Compound & Symmetry & Method & Remark & Pugh's ductility index (B/G) & Longitudinal wave velocity [km s⁻¹] & Transverse acoustic velocity [km s⁻¹] & Average sound speed v$_{avg}$ [km s⁻¹] & T$_{D}$ [K] & κ$_{min}$ [W/m-K] & experiment \\
\hline
CrPS$_{3}$ & Pnma & r2SCAN+rVV10 & - & 1.46 & 4.25 & 2.54 & 2.81 & 311 & 0.72 & - \\
C$_{5}$H$_{7}$BrO$_{2}$ & P2$_{1}$2$_{1}$2$_{1}$ & r2SCAN+rVV10 & - & 1.91 & 3.20 & 1.77 & 1.98 & 276 & 0.83 & - \\
TiTa4Nb & P-3m1 & r²SCAN & metallic, and in good metals electrons carry most of the heat & 3.60 & 4.24 & 1.91 & 2.15 & 245 & 0.65 & - \\
SrCaN & P3m1 & r2SCAN+rVV10 & metallic, and in good metals electrons carry most of the heat & 2.70 & 4.03 & 2.00 & 2.25 & 225 & 0.50 & - \\
lithium nitride & P6/mmm & r²SCAN & - & 1.54 & 8.89 & 5.25 & 5.81 & 781 & 2.2 & Debye temperature = 670 K (alpha, hexagonal, single crystal, calorimetric, heat-pulse relaxation calorimetry) \\
La$_{2}$RhAl$_{4}$Ge$_{2}$ & I4/mmm & r²SCAN & metallic, and in good metals electrons carry most of the heat & 1.56 & 5.32 & 3.13 & 3.47 & 375 & 0.85 & - \\
CaZrTeO$_{6}$ & P312 & r²SCAN & - & 2.07 & 5.96 & 3.23 & 3.61 & 449 & 1.2 & - \\
LaMgPt$_{2}$Ga & I$\bar{4}$m2 & r²SCAN & metallic, and in good metals electrons carry most of the heat & 4.78 & 3.68 & 1.49 & 1.68 & 184 & 0.50 & - \\
PrRu2Al10 & #63 & r²SCAN & metallic, and in good metals electrons carry most of the heat & 1.55 & 6.87 & 4.04 & 4.48 & 525 & 1.3 & - \\
Pd$_{6}$CuAg$_{2}$ & C2/m & r²SCAN & metallic, and in good metals electrons carry most of the heat & 3.30 & 4.46 & 2.07 & 2.33 & 281 & 0.78 & - \\
hexagonal close-packed technetium & - & r²SCAN & metallic, and in good metals electrons carry most of the heat & 2.43 & 6.57 & 3.39 & 3.79 & 466 & 1.3 & longitudinal speed of sound = 6220 m/s (hcp, polycrystal, 298 K), transverse speed of sound = 3270 m/s (hcp, polycrystal, 298 K), Debye temperature = 454 K (compiled low-temperature limit) \\
Ba$_{2}$Ag$_{2}$Au & Amm2 & r²SCAN & metallic, and in good metals electrons carry most of the heat & 3.66 & 2.42 & 1.08 & 1.22 & 116 & 0.26 & - \\
scandium niobate & Cmmm & r²SCAN & - & 2.07 & 8.42 & 4.56 & 5.09 & 664 & 1.9 & - \\
RuNb3S6 & P6322 & r²SCAN & metallic, and in good metals electrons carry most of the heat & 1.35 & 6.40 & 3.90 & 4.31 & 496 & 1.2 & - \\
ZrPdGa$_{5}$ & P4/mmm & r²SCAN & metallic, and in good metals electrons carry most of the heat & 2.86 & 4.55 & 2.22 & 2.49 & 287 & 0.75 & - \\
NiRh$_{7}$ & Fm$\bar{3}$m & r²SCAN & metallic, and in good metals electrons carry most of the heat & 1.80 & 6.22 & 3.52 & 3.91 & 489 & 1.3 & - \\
TmAu$_{4}$ & I4/m & r²SCAN & metallic, and in good metals electrons carry most of the heat & 3.78 & 3.25 & 1.44 & 1.62 & 182 & 0.49 & - \\
manganese phosphorus trisulfide & C2/m & r2SCAN+rVV10 & - & 1.68 & 4.43 & 2.55 & 2.84 & 309 & 0.71 & - \\
Zr3Ti2Au3 & P63/mcm & r²SCAN & metallic, and in good metals electrons carry most of the heat & 2.84 & 4.43 & 2.17 & 2.44 & 271 & 0.68 & - \\
MgRu2Ge2 & P4/mbm & r²SCAN & metallic, and in good metals electrons carry most of the heat & 3.10 & 5.50 & 2.61 & 2.94 & 356 & 0.99 & - \\
Hf$_{2}$AuC & Cmcm & r²SCAN & metallic, and in good metals electrons carry most of the heat & 2.77 & 4.28 & 2.11 & 2.37 & 280 & 0.74 & - \\
Fe$_{6}$PdPt & Cmmm & r²SCAN & metallic, and in good metals electrons carry most of the heat & 3.65 & 4.97 & 2.23 & 2.51 & 318 & 0.95 & - \\
LaNb$_{3}$O$_{9}$ & P2$_{1}$/m & r²SCAN & - & 1.70 & 6.59 & 3.79 & 4.21 & 531 & 1.4 & - \\
Hf$_{2}$VAl & P4/mmm & r²SCAN & metallic, and in good metals electrons carry most of the heat & 2.01 & 4.57 & 2.50 & 2.79 & 313 & 0.76 & - \\
Ta$_{2}$VPt$_{3}$ & Pmma & r²SCAN & metallic, and in good metals electrons carry most of the heat & 2.04 & 4.80 & 2.61 & 2.91 & 347 & 0.89 & - \\
BeSnSb2 & I-42d & r2SCAN+rVV10 & - & 1.55 & 4.25 & 2.50 & 2.77 & 272 & 0.56 & - \\
DyS2 & P4/nmm & r²SCAN & metallic, and in good metals electrons carry most of the heat & 2.04 & 5.08 & 2.77 & 3.09 & 341 & 0.81 & - \\
Sr$_{5}$Mn$_{2}$N$_{6}$ & C2/c & r²SCAN & - & 1.99 & 5.32 & 2.92 & 3.26 & 377 & 0.94 & - \\
CuPtO$_{2}$ & Pmna & r²SCAN & - & 3.75 & 4.92 & 2.18 & 2.46 & 322 & 1.0 & - \\
Y$_{8}$S$_{7}$ & Fm$\bar{3}$m & r²SCAN & metallic, and in good metals electrons carry most of the heat & 1.99 & 5.69 & 3.13 & 3.48 & 369 & 0.84 & - \\
MgZrWO$_{6}$ & P4$_{2}$nm & r²SCAN & - & 2.01 & 6.92 & 3.78 & 4.22 & 554 & 1.6 & - \\
La$_{2}$MgNi$_{3}$Sn$_{4}$ & P$\bar{4}$m2 & r²SCAN & metallic, and in good metals electrons carry most of the heat & 2.17 & 4.37 & 2.33 & 2.61 & 279 & 0.65 & - \\